compound & symmetry & case & theory & remark & result & observed \\
\hline
RbTl$_{2}$BS$_{3}$ & P2$_{1}$, #4 & - & r2SCAN+rVV10 & - & ρ 5.50 g/cm^3; cohesive energy E$_{c}$ 3.77 eV per atom & - \\
GdRu$_{2}$P$_{2}$ & I4/mmm, #139 & - & r2SCAN & - & formation energy per atom -1.11 eV per atom & - \\
Pb(OH)Cl & C2/m & - & r2SCAN+rVV10 & - & formation energy per atom -1.33 eV per atom & Pb(OH)Cl (laurionite, Pnma): formation enthalpy = -110.1 kcal/mol \\
alpha-Ti & - & -2.4% biaxial strain in the (0001) plane & spline MEAM (force field) & - & cell volume per atom 16.9 A^3/atom & unstrained Ti (P63/mmc): volume = 17.64 Å³/atom (diffraction) \\
Heusler ScAu$_{2}$Al & - & on the lattice of ScAu2In & MS2 & - & density of states within about 0.2 eV of the Fermi energy 0.451 states/eV per atom; ⟨v$_{F}$⟩ 7.354 10⁵ m/s & - \\
orthorhombic FeS$_{2}$ & - & - & PBEsol & - & cell volume per atom 13.0 A^3/atom & volume = 13.61 Å³/atom (diffraction) \\
Ta$_{3}$W$_{3}$Al$_{2}$ & R32, #155 & - & PET-OMAD-S (machine-learned potential) & - & lowest zone-centre optic mode frequency (negative when imaginary) 88.45 1/cm & - \\
YZrSb & I4/mmm, #139 & - & r2SCAN+rVV10 & the magnetic order is undecided & largest site-resolved magnetic moment 0.08 Bohr magnetons; magnetization 0.05 T; magnitude of the spin polarization at the Fermi level 21 %; energy advantage of parallel spin alignment over the best alternative arrangement 0.0 meV per magnetic atom & - \\